Simulation summary

C4H11ClSi [#33] / r²SCAN+rVV10 / bulk-to-shear modulus ratio: 2.27 / longitudinal wave speed cL: 3.31 km s⁻¹ / shear wave velocity: 1.75 km s⁻¹ / average sound velocity: 1.95 km s⁻¹ / Debye temperature: 268 K / κL,min: 0.81 W/m·K
PS2 [P21] / r²SCAN+rVV10 / bulk-to-shear modulus ratio: 1.62 / longitudinal wave speed cL: 3.38 km s⁻¹ / shear wave velocity: 1.96 km s⁻¹ / average sound velocity: 2.18 km s⁻¹ / Debye temperature: 231 K / κL,min: 0.51 W/m·K
Y6SbTe3S2 [#12] / r²SCAN+rVV10 (remark: metallic, and in good metals electrons carry most of the heat) / bulk-to-shear modulus ratio: 1.82 / longitudinal wave speed cL: 4.71 km s⁻¹ / shear wave velocity: 2.65 km s⁻¹ / average sound velocity: 2.95 km s⁻¹ / Debye temperature: 295 K / κL,min: 0.63 W/m·K
thallium nickel selenide TlNi2Se2 [#139] / r2SCAN (remark: metallic, and in good metals electrons carry most of the heat) / bulk-to-shear modulus ratio: 2.32 / longitudinal wave speed cL: 3.08 km s⁻¹ / shear wave velocity: 1.61 km s⁻¹ / average sound velocity: 1.80 km s⁻¹ / Debye temperature: 197 K / κL,min: 0.47 W/m·K [measured: Debye temperature 175 K (single crystal, calorimetric, T^3 term of normal-state heat capacity below 4 K)]
copper zirconium silicide Cu2ZrSi [#63] / r2SCAN (remark: metallic, and in good metals electrons carry most of the heat) / bulk-to-shear modulus ratio: 2.31 / longitudinal wave speed cL: 5.88 km s⁻¹ / shear wave velocity: 3.08 km s⁻¹ / average sound velocity: 3.44 km s⁻¹ / Debye temperature: 420 K / κL,min: 1.1 W/m·K
intermetallic Sc3MnPt4 [#123] / r2SCAN (remark: metallic, and in good metals electrons carry most of the heat) / bulk-to-shear modulus ratio: 3.82 / longitudinal wave speed cL: 4.19 km s⁻¹ / shear wave velocity: 1.85 km s⁻¹ / average sound velocity: 2.09 km s⁻¹ / Debye temperature: 241 K / κL,min: 0.66 W/m·K
Y8SiAs4S3 [#166] / r2SCAN (remark: metallic, and in good metals electrons carry most of the heat) / bulk-to-shear modulus ratio: 1.44 / longitudinal wave speed cL: 5.67 km s⁻¹ / shear wave velocity: 3.40 km s⁻¹ / average sound velocity: 3.77 km s⁻¹ / Debye temperature: 391 K / κL,min: 0.85 W/m·K
intermetallic Sc3Pt2Ga4 [#12] / r2SCAN (remark: metallic, and in good metals electrons carry most of the heat) / bulk-to-shear modulus ratio: 1.88 / longitudinal wave speed cL: 4.93 km s⁻¹ / shear wave velocity: 2.75 km s⁻¹ / average sound velocity: 3.07 km s⁻¹ / Debye temperature: 353 K / κL,min: 0.87 W/m·K
intermetallic CaY2Pd3Al3 [#38] / r2SCAN (remark: metallic, and in good metals electrons carry most of the heat) / bulk-to-shear modulus ratio: 3.09 / longitudinal wave speed cL: 4.72 km s⁻¹ / shear wave velocity: 2.25 km s⁻¹ / average sound velocity: 2.53 km s⁻¹ / Debye temperature: 277 K / κL,min: 0.70 W/m·K
YZn3 [Pmmn] / r2SCAN (remark: metallic, and in good metals electrons carry most of the heat) / bulk-to-shear modulus ratio: 1.92 / longitudinal wave speed cL: 4.60 km s⁻¹ / shear wave velocity: 2.55 km s⁻¹ / average sound velocity: 2.84 km s⁻¹ / Debye temperature: 320 K / κL,min: 0.77 W/m·K
intermetallic Sr2Ca3Zn4 [#14] / r2SCAN (remark: metallic, and in good metals electrons carry most of the heat) / bulk-to-shear modulus ratio: 2.90 / longitudinal wave speed cL: 3.41 km s⁻¹ / shear wave velocity: 1.66 km s⁻¹ / average sound velocity: 1.86 km s⁻¹ / Debye temperature: 178 K / κL,min: 0.39 W/m·K
Cu4InP10 [R3m] / r2SCAN (remark: metallic, and in good metals electrons carry most of the heat) / bulk-to-shear modulus ratio: 1.63 / longitudinal wave speed cL: 5.45 km s⁻¹ / shear wave velocity: 3.17 km s⁻¹ / average sound velocity: 3.52 km s⁻¹ / Debye temperature: 398 K / κL,min: 0.95 W/m·K
Sc2Fe2Al [Immm] / r2SCAN (remark: metallic, and in good metals electrons carry most of the heat) / bulk-to-shear modulus ratio: 2.14 / longitudinal wave speed cL: 5.52 km s⁻¹ / shear wave velocity: 2.96 km s⁻¹ / average sound velocity: 3.31 km s⁻¹ / Debye temperature: 383 K / κL,min: 0.97 W/m·K
intermetallic Hf2FeNiBi2 [#122] / r2SCAN / bulk-to-shear modulus ratio: 1.89 / longitudinal wave speed cL: 4.22 km s⁻¹ / shear wave velocity: 2.35 km s⁻¹ / average sound velocity: 2.61 km s⁻¹ / Debye temperature: 288 K / κL,min: 0.68 W/m·K
intermetallic BaCa3Zn2 [#99] / r2SCAN (remark: metallic, and in good metals electrons carry most of the heat) / bulk-to-shear modulus ratio: 1.59 / longitudinal wave speed cL: 3.59 km s⁻¹ / shear wave velocity: 2.10 km s⁻¹ / average sound velocity: 2.33 km s⁻¹ / Debye temperature: 216 K / κL,min: 0.42 W/m·K
SrSO3 (strontium sulfite) [#62] / r2SCAN / bulk-to-shear modulus ratio: 1.76 / longitudinal wave speed cL: 5.28 km s⁻¹ / shear wave velocity: 3.00 km s⁻¹ / average sound velocity: 3.34 km s⁻¹ / Debye temperature: 411 K / κL,min: 1.1 W/m·K
elpasolite K2NaCrF6 / r²SCAN+U / bulk-to-shear modulus ratio: 1.68 / longitudinal wave speed cL: 5.43 km s⁻¹ / shear wave velocity: 3.12 km s⁻¹ / average sound velocity: 3.47 km s⁻¹ / Debye temperature: 429 K / κL,min: 1.1 W/m·K
intermetallic EuCu4Al8 [#139] / r2SCAN (remark: metallic, and in good metals electrons carry most of the heat) / bulk-to-shear modulus ratio: 1.43 / longitudinal wave speed cL: 6.29 km s⁻¹ / shear wave velocity: 3.78 km s⁻¹ / average sound velocity: 4.19 km s⁻¹ / Debye temperature: 503 K / κL,min: 1.3 W/m·K
Ca3As2P [#189] / r²SCAN+rVV10 / bulk-to-shear modulus ratio: 1.55 / longitudinal wave speed cL: 5.53 km s⁻¹ / shear wave velocity: 3.26 km s⁻¹ / average sound velocity: 3.61 km s⁻¹ / Debye temperature: 367 K / κL,min: 0.78 W/m·K
barium manganese nickel phosphide BaMnNiP2 [#119] / r2SCAN (remark: metallic, and in good metals electrons carry most of the heat) / bulk-to-shear modulus ratio: 1.73 / longitudinal wave speed cL: 4.75 km s⁻¹ / shear wave velocity: 2.71 km s⁻¹ / average sound velocity: 3.02 km s⁻¹ / Debye temperature: 334 K / κL,min: 0.78 W/m·K
SrCa7Mn5Ti3O23 [#1] / r²SCAN+U (remark: metallic, and in good metals electrons carry most of the heat) / bulk-to-shear modulus ratio: 1.96 / longitudinal wave speed cL: 8.03 km s⁻¹ / shear wave velocity: 4.42 km s⁻¹ / average sound velocity: 4.93 km s⁻¹ / Debye temperature: 655 K / κL,min: 1.9 W/m·K
Sr2ZnTe2F2 [#115] / r2SCAN / bulk-to-shear modulus ratio: 1.83 / longitudinal wave speed cL: 4.04 km s⁻¹ / shear wave velocity: 2.27 km s⁻¹ / average sound velocity: 2.53 km s⁻¹ / Debye temperature: 261 K / κL,min: 0.57 W/m·K
C28H32Cl2MnN8O2 [#2] / r²SCAN+rVV10 / bulk-to-shear modulus ratio: 2.22 / longitudinal wave speed cL: 3.90 km s⁻¹ / shear wave velocity: 2.07 km s⁻¹ / average sound velocity: 2.31 km s⁻¹ / Debye temperature: 323 K / κL,min: 0.98 W/m·K
HgZnTe2 [R3m] / r²SCAN+rVV10 / bulk-to-shear modulus ratio: 2.65 / longitudinal wave speed cL: 3.19 km s⁻¹ / shear wave velocity: 1.60 km s⁻¹ / average sound velocity: 1.80 km s⁻¹ / Debye temperature: 170 K / κL,min: 0.36 W/m·K